For cesium (Cs), the atomic electron affinity is 46 kJ/mol. What is the atomic electron affinity of radon (Rn)? It is zero or negative, since the atom doesn't bind an extra electron. The atomic electron affinity of hydrogen (H) is 73 kJ/mol. Zinc (Zn) has no positive atomic electron affinity: its atomic anion is unbound.